{"formula": "ZrMnFe", "sg": "Cmcm", "xc": "r2SCAN", "largest atomic moment [μB]": 3.10, "magnetisation [T]": 0.98, "size of the spin polarisation at Fermi level [%]": 32, "lead of parallel spins over the best other order [meV per magnetic atom]": 7}
{"formula": "V2ScO6", "sg": "No. 8", "xc": "r2SCAN+U", "largest atomic moment [μB]": 0.70, "magnetisation [T]": 0.00, "lead of parallel spins over the best other order [meV per magnetic atom]": -19}
{"formula": "LiCa7(O2)8", "sg": "P1", "xc": "r2SCAN0", "remark": "the magnetic order is undecided", "largest atomic moment [μB]": 0.31, "magnetisation [T]": 0.04, "lead of parallel spins over the best other order [meV per magnetic atom]": 0.0}
{"formula": "antiperovskite InTi3N", "xc": "r2SCAN", "largest atomic moment [μB]": 0.39, "magnetisation [T]": 0.00, "size of the spin polarisation at Fermi level [%]": 0.00, "lead of parallel spins over the best other order [meV per magnetic atom]": -16}
{"formula": "VTl2F4", "sg": "No. 139", "xc": "r2SCAN", "largest atomic moment [μB]": 2.22, "magnetisation [T]": 0.00, "lead of parallel spins over the best other order [meV per magnetic atom]": -21}
{"formula": "LaBa8", "sg": "No. 139", "xc": "r2SCAN", "largest atomic moment [μB]": 0.63, "magnetisation [T]": 0.02, "size of the spin polarisation at Fermi level [%]": 57, "lead of parallel spins over the best other order [meV per magnetic atom]": 9}
{"formula": "Na2Cu3O4", "sg": "C2/m", "xc": "r2SCAN+U", "largest atomic moment [μB]": 0.62, "magnetisation [T]": 0.00, "lead of parallel spins over the best other order [meV per magnetic atom]": -16}
{"formula": "ReTi5Ba2O14", "sg": "No. 166", "xc": "r2SCAN+U", "largest atomic moment [μB]": 1.22, "magnetisation [T]": 0.00, "lead of parallel spins over the best other order [meV per magnetic atom]": -142}
{"formula": "MnTe7Se8O32", "sg": "No. 1", "xc": "r2SCAN", "remark": "the magnetic order is undecided", "largest atomic moment [μB]": 2.39, "magnetisation [T]": 0.05, "lead of parallel spins over the best other order [meV per magnetic atom]": 0.0}
{"formula": "Au3PdV", "sg": "No. 8", "xc": "r2SCAN", "largest atomic moment [μB]": 2.18, "magnetisation [T]": 0.00, "size of the spin polarisation at Fermi level [%]": 0.00, "lead of parallel spins over the best other order [meV per magnetic atom]": -113}
{"formula": "Cu2Ni5O8", "sg": "I4/m", "xc": "r2SCAN+U", "largest atomic moment [μB]": 1.67, "magnetisation [T]": 0.00, "lead of parallel spins over the best other order [meV per magnetic atom]": -82}
{"formula": "Mo9CoNa20O40", "sg": "No. 82", "xc": "r2SCAN+U", "remark": "the magnetic order is undecided", "largest atomic moment [μB]": 0.50, "magnetisation [T]": 0.01, "lead of parallel spins over the best other order [meV per magnetic atom]": 0.0}
{"formula": "Rh3UB", "sg": "No. 221", "xc": "r2SCAN", "largest atomic moment [μB]": 2.08, "magnetisation [T]": 0.33, "size of the spin polarisation at Fermi level [%]": 94, "lead of parallel spins over the best other order [meV per magnetic atom]": 59}
{"formula": "Zr21Sc6C26", "sg": "No. 225", "xc": "r2SCAN", "remark": "the magnetic order is undecided", "largest atomic moment [μB]": 0.03, "magnetisation [T]": 0.02, "size of the spin polarisation at Fermi level [%]": 10}
{"formula": "AlNiPt2", "sg": "No. 123", "xc": "r2SCAN", "largest atomic moment [μB]": 0.69, "magnetisation [T]": 0.18, "size of the spin polarisation at Fermi level [%]": 52, "lead of parallel spins over the best other order [meV per magnetic atom]": 13}
{"formula": "Fe6BeSi", "sg": "P-6m2", "xc": "r2SCAN", "largest atomic moment [μB]": 2.54, "magnetisation [T]": 1.88, "size of the spin polarisation at Fermi level [%]": 38, "lead of parallel spins over the best other order [meV per magnetic atom]": 74}
{"formula": "Sc3AuN", "sg": "Pm-3m", "xc": "r2SCAN", "remark": "the magnetic order is undecided", "largest atomic moment [μB]": 0.08, "magnetisation [T]": 0.10, "size of the spin polarisation at Fermi level [%]": 68, "lead of parallel spins over the best other order [meV per magnetic atom]": 4}
{"formula": "V2TiN3", "sg": "No. 166", "xc": "r2SCAN", "remark": "the magnetic order is undecided", "largest atomic moment [μB]": 0.21, "magnetisation [T]": 0.00, "size of the spin polarisation at Fermi level [%]": 0.00, "lead of parallel spins over the best other order [meV per magnetic atom]": -3}
{"formula": "U6RhSr5Ba12O36", "sg": "No. 2", "xc": "HSE06", "largest atomic moment [μB]": 0.71, "magnetisation [T]": 0.01}
{"formula": "Nb7Si8O32As", "sg": "No. 42", "xc": "r2SCAN", "remark": "the magnetic order is undecided", "largest atomic moment [μB]": 0.54, "magnetisation [T]": 0.05, "lead of parallel spins over the best other order [meV per magnetic atom]": -3}
{"formula": "Fe2BaO3", "sg": "No. 141", "xc": "HSE06", "largest atomic moment [μB]": 3.40, "magnetisation [T]": 0.00, "lead of parallel spins over the best other order [meV per magnetic atom]": -53}
{"formula": "inverse trirutile WCr2O6", "sg": "No. 136", "xc": "HSE06", "largest atomic moment [μB]": 2.43, "magnetisation [T]": 0.00, "lead of parallel spins over the best other order [meV per magnetic atom]": -15, "experimental value": "ordered moment = 2.14 μB (for Cr, 4.2 K)"}
{"formula": "Cu2FeAlO5", "sg": "P-1", "xc": "r2SCAN+U", "largest atomic moment [μB]": 3.98, "magnetisation [T]": 0.00, "lead of parallel spins over the best other order [meV per magnetic atom]": -41}
{"formula": "Fe2GeAs", "sg": "P-6m2", "xc": "r2SCAN", "largest atomic moment [μB]": 2.48, "magnetisation [T]": 0.00, "size of the spin polarisation at Fermi level [%]": 0.00, "lead of parallel spins over the best other order [meV per magnetic atom]": -99}
{"formula": "FeZr6Sb2", "sg": "No. 189", "xc": "r2SCAN", "largest atomic moment [μB]": 2.03, "magnetisation [T]": 0.00, "size of the spin polarisation at Fermi level [%]": 0.00, "lead of parallel spins over the best other order [meV per magnetic atom]": -5}
{"formula": "CoHoGe", "sg": "No. 62", "xc": "r2SCAN", "remark": "4f moments left out", "largest atomic moment [μB]": 1.28, "magnetisation [T]": 0.00, "size of the spin polarisation at Fermi level [%]": 0.00, "lead of parallel spins over the best other order [meV per magnetic atom]": -65, "experimental value": "saturation moment per atom = 2.833 μB (polycrystal, 5 K, SQUID magnetization at 5 T)"}
{"formula": "Cr2VC2", "sg": "No. 63", "xc": "r2SCAN", "largest atomic moment [μB]": 1.83, "magnetisation [T]": 0.00, "size of the spin polarisation at Fermi level [%]": 0.00, "lead of parallel spins over the best other order [meV per magnetic atom]": -117}
{"formula": "NiHg2TeO6", "sg": "No. 148", "xc": "r2SCAN", "largest atomic moment [μB]": 1.67, "magnetisation [T]": 0.00, "lead of parallel spins over the best other order [meV per magnetic atom]": -11}
{"formula": "Bi8Ge7NbTe20", "sg": "No. 8", "xc": "r2SCAN+rVV10", "remark": "the magnetic order is undecided", "largest atomic moment [μB]": 1.87, "magnetisation [T]": 0.03, "lead of parallel spins over the best other order [meV per magnetic atom]": 1}
{"formula": "WNiCu2S6", "sg": "No. 13", "xc": "r2SCAN+rVV10", "largest atomic moment [μB]": 1.07, "magnetisation [T]": 0.00, "size of the spin polarisation at Fermi level [%]": 0.00, "lead of parallel spins over the best other order [meV per magnetic atom]": -27}
{"formula": "CuZr2Si", "sg": "No. 11", "xc": "r2SCAN", "largest atomic moment [μB]": 0.12, "magnetisation [T]": 0.07, "size of the spin polarisation at Fermi level [%]": 1}
{"formula": "trirutile Ta2NiO6", "xc": "r2SCAN", "largest atomic moment [μB]": 1.66, "magnetisation [T]": 0.00, "lead of parallel spins over the best other order [meV per magnetic atom]": -7, "experimental value": "ordered moment = 1.6 μB (for Ni, 1.5 K, neutron powder diffraction)"}